Computed values

formula, symmetry, case, theory, net magnetic moment μ [μB per atom], measured
Pt2Si2U, No. 139, -, r²SCAN, 0.00, -
As4CaFe4Rb, No. 123, -, r²SCAN, 0.00, -
C16 NiZr2, No. 140, -, B3LYP, 0.00, -
Rb3La2PaS6, C2/m, -, r²SCAN+rVV10, 0.00, -
CrCu2Pd2, No. 12, -, r²SCAN, 0.00, -
GaNiV, No. 189, -, r²SCAN, 0.00, -
TaMnIrNi, Pmmm, on the lattice of VMnIrNi, r²SCAN-L, 0.62, -
LaCo2P2, P4/nmm, -, r²SCAN, 0.17, "LaCo2P2 (I4/mmm): net moment 0.184 μB/atom (at 2 K, from Arrott plots of the magnetisation, on a single crystal)"
AsCeOPd, No. 129, -, r²SCAN, 0.00, -
Ag9Cu3O16V4, No. 1, -, r²SCAN, 0.00, -
Tl2InSbSe4, R-3m, -, r²SCAN, 0.00, -
Co2Ni5Pd, No. 160, "(11-20) face, 3.8-Å-thick slab", GGA-PBEsol, 0.96, -